Calculated properties

Task: estimate the r²SCANh result for hexagonal Cd$_{2}$Ti$_{3}$O$_{8}$ in P6$_{3}$mc, No. 186.
Answer: theoretical energy band gap 3.6 eV

Q: What does HSE give for ZnInPO in Pmc21 (-0.75% uniaxial strain along [100]) (remark: doubtful)?
A: The theoretical energy band gap is 0.4 eV.

Q: What does GW (G0W0 from r²SCAN) give for hexagonal KSr(CO$_{3}$)F (potassium strontium carbonate fluoride) in P$\bar{6}$m2, No. 187?
A: The theoretical energy band gap is 7.6 eV.
Measurements on it find an optical gap of 6.36 eV (single crystal, UV transmission cut-off wavelength).

Task: estimate the HSE result for rhombohedral AuRhF$_{6}$ in R$\bar{3}$, No. 148.
Answer: theoretical energy band gap 1.5 eV